| crystal | space group | system | method | remark | result | experimental value |
|---|---|---|---|---|---|---|
| YCl₂ | R3m, no. 160 | - | r2SCAN+rVV10 | - | average electron effective mass 1.80 m₀ | - |
| Ge₂SbS₃ | P2₁/m, no. 11 | at 300 K | r2SCAN+rVV10 | - | median phonon MFP for thermal transport 13 nm; v_median of heat-carrying phonons 1.9 km s⁻¹; median phonon scattering time for heat-carrying modes 5.5 ps | - |
| Pb₅SnS₂Te₄ | Pm, no. 6 | -2.4% biaxial strain in the (100) plane | r2SCAN meta-GGA | - | softest optical mode frequency at q = 0 (negative if unstable) 30.71 cm-1 | - |
| Pb₂YSbO₆ | P2₁/c, no. 14 | - | r2SCAN meta-GGA | - | mass per unit volume 8.36 g cm⁻³; E_hull (compound itself excluded from the hull) 18 meV per atom; E_coh 4.97 eV/atom | - |
| SrCa₅S₆ | C2/m, no. 12 | - | r2SCAN meta-GGA | - | NN Ca–S separation 2.81 Å; NN Sr–S separation 2.94 Å | - |
| Ir3Si2 | P-3m1 | - | r2SCAN meta-GGA | - | electric field gradient V_zz at Si 2.37 ×10²¹ V/m²; asymmetry parameter of the electric field gradient at Si 0.00 | - |
| 2H-NbS₂ | - | -1.2% biaxial strain in the (0001) plane | GFN1-xTB (tight binding) | doubtful: it relaxed to a cell whose proportions differ from the given one's by over 8%; without LO-TO splitting | top zone-centre optical mode 364 cm-1 | unstrained NbS2 (3-layer polytype, R3m): highest zone-centre phonon 450 cm⁻¹ (Raman spectroscopy) |
| AuPd₄ | I4/mmm, no. 139 | - | EAM (force field) | - | K_0 186 GPa | - |
| K₃Mo(PO₄)₂ | P3̄m1, no. 164 | - | r2SCAN+U | - | largest sphere-integrated spin magnetic moment 1.77 μ_B | - |
| KI₂ | C2/m, no. 12 | - | B1WC | - | calculated energy band gap 2.9 eV | - |
| Hf4Fe3Co | P4/mmm | - | DFT (PBEsol) | - | magnetization M 0.1 Bohr magnetons per atom | - |
| YZr₂Co₉ | R3̄m, no. 166 | - | r2SCAN+SOC | - | magnetocrystalline anisotropy constant 1.21 MJ/m³; magneto-crystalline anisotropy energy E_MCA 0.14 meV per magnetic atom; anisotropy field B_a 3.8 T; κ (magnetic hardness) 1.52; upper limit of the energy product 131 kJ/m³; spin part of the magnetisation 0.81 T | - |
| RbGaGeBr₆ | P312, no. 149 | - | HSE06 hybrid DFT | - | calculated smallest valence-to-conduction band gap at the same k-point 3.122 eV | - |
| TaRh₂Pd | P4/mmm, no. 123 | - | r2SCAN meta-GGA | - | ε_2 at 0.5 eV excluding the intraband (Drude) term 19; ε_2 at 0.75 eV excluding the intraband (Drude) term 33; ε_2 at 1 eV excluding the intraband (Drude) term 26; ε_2 at 1.25 eV excluding the intraband (Drude) term 32; ε_2 at 1.5 eV excluding the intraband (Drude) term 31; ε_2 at 2 eV excluding the intraband (Drude) term 41 | - |
| CaZnO2 | P4/mmm | - | OFR2 | - | E_f -2.1 eV/atom | - |
| tungstenite (WS₂) | P6₃/mmc, no. 194 | Mo dopant on a W site (Mo_W), in the growth that favours it most | r2SCAN+rVV10 with HSE06 band edges | - | ΔH_f (E_F = E_VBM + E_g/2) -0.05 eV | - |
| K₈CaSe₆ | I4̄2m, no. 121 | - | r2SCAN+rVV10 | - | K 3p electron count per atom (filled states) 6.0; barycentre of the filled part of the K 3p band referenced to the Fermi energy -13.36 eV; Se 4p electron count per atom (filled states) 5.2; barycentre of the filled part of the Se 4p band referenced to the Fermi energy -0.77 eV | - |
| KLi₂As | Pmmn, no. 59 | at 300 K | r2SCAN meta-GGA | - | median phonon MFP for thermal transport 14 nm; v_median of heat-carrying phonons 2.3 km s⁻¹; median phonon scattering time for heat-carrying modes 5.8 ps | - |
| Ca₄AsTe₂Br | P2/m, no. 10 | - | r2SCAN+rVV10 | - | atomic volume 30 A^3/atom | - |
| marcasite-type FeSe₂ | Pnnm, no. 58 | O dopant on a Se site (O_Se) | r2SCAN with HSE06 band edges | further charges may be stable | 0–0 transition energy for hole capture starting from charge state -1 0.91 eV; reorganization energy for hole capture by the q = -1 defect 0.14 eV; ⟨ħω⟩ (h⁺ capture, initial q = -1) 29 meV; lower bound on the electron–phonon coupling strength (Huang–Rhys S) for hole capture at defect charge -1 4.9; classical hole capture barrier from the configuration coordinate diagram (initial charge -1) 1.03 eV; vertical emission energy for radiative hole capture by the -1 state 0.77 eV | - |
| Sc₄ZrIn₅ | P4/mmm, no. 123 | - | r2SCAN meta-GGA | - | magnetization M 0.0 Bohr magnetons per atom | - |
| AlICl6 | P21 | Se on Cl's site, site 2a at 0.31 0.71 0.47, in equilibrium with the phases into which the crystal would decompose | r2SCAN+rVV10 with HSE06 band edges | further charges may be stable | ΔH_f (E_F = E_VBM + E_g/2) 2.82 eV | - |
| YMnF₇ | P2₁/c, no. 14 | - | r2SCAN+U | - | elastic shear modulus 39.3 GPa; Young's modulus 97.3 GPa; Poisson's ratio ν 0.24; mass per unit volume 3.92 g cm⁻³; modulus of hydrostatic compression 60.2 GPa; universal anisotropic index 1.5 | - |
| Zr₇AgGa₂ (001) surface | P4/mmm, no. 123 | - | r2SCAN meta-GGA | - | specific surface energy 1.4 J/m² | - |
| FeCu2Al7 | P4/mnc | - | DFT (PBEsol) | - | resistivity ρ_a at T = 300 K 32 μΩ·cm; electrical resistivity along the c axis at 300 K 45 μΩ·cm | - |
| stannite-type Cu₂ZnSiTe₄ | - | Si-on-Zn antisite defect (Si_Zn), in the growth that favours it most | r2SCAN+rVV10 with HSE06 band edges | - | charge-state +2 formation energy (E_F at the VB maximum) 0.86 eV; charge-state +1 formation energy (E_F at the VB maximum) 1.09 eV; charge-state 0 formation energy (E_F at the VB maximum) 1.49 eV; charge-state -1 formation energy (E_F at the VB maximum) 2.59 eV; charge-state -2 formation energy (E_F at the VB maximum) 4.16 eV | - |
| NbNF | P4/mmm, no. 123 | face: (0 0 1) | r2SCAN+rVV10 | - | weighted surface energy of the Wulff shape 1.58 J/m²; surface area fraction of the dominant form on the equilibrium crystal shape 36 %; flatness of the crystal's equilibrium form 1.12; elongation ratio of the Wulff shape 1; degree of sphericity of the equilibrium crystal habit 0.91; formation energy of a 5 nm nanoparticle -1.945 eV/atom | - |
| C₂₈H₁₂F₄I₂N₂ | P1̄, no. 2 | - | r2SCAN+rVV10 | - | E_above_hull 401 meV per atom; E_coh 5.43 eV/atom; mass per unit volume 2.10 g cm⁻³; formation energy E_f calculated with spin–orbit coupling (SOC) -0.010 eV/atom | - |
| YMgNi₂Ga₂ | P3̄m1, no. 164 | - | r2SCAN meta-GGA | - | unscreened Drude plasma frequency ħω_p 5.15 eV; lowest principal unscreened plasma frequency 3.52 eV; energy of the lowest plasmon mode 14.14 eV; plasmonic quality factor −ε_1/ε_2 at 633 nm 0.61; solar absorptance α_s (opaque) 37 %; visible transmittance T_vis at a film thickness of 10 nm 38 % | - |
| GdCrOS₂ | C2/m, no. 12 | - | r2SCAN meta-GGA | - | electron effective mass along [001] 0.79 m₀; electron effective mass along b 5.6 m₀ | - |
| Ca₂VF₈ | C2/m, no. 12 | - | r2SCAN+U | - | electric field gradient V_zz at Ca 1.83 ×10²¹ V/m²; asymmetry parameter of the electric field gradient at Ca 0.21; Ca quadrupolar coupling constant C_Q (absolute value) 1.81 MHz; highest Ca NQR frequency 0.385 MHz; electric field gradient V_zz at V 4.66 ×10²¹ V/m²; asymmetry parameter of the electric field gradient at V 0.23 | - |
| Al7N2P5 | R3m | on the lattice of Ga7N2P5 | HISS | - | calculated energy band gap 1.5 eV | - |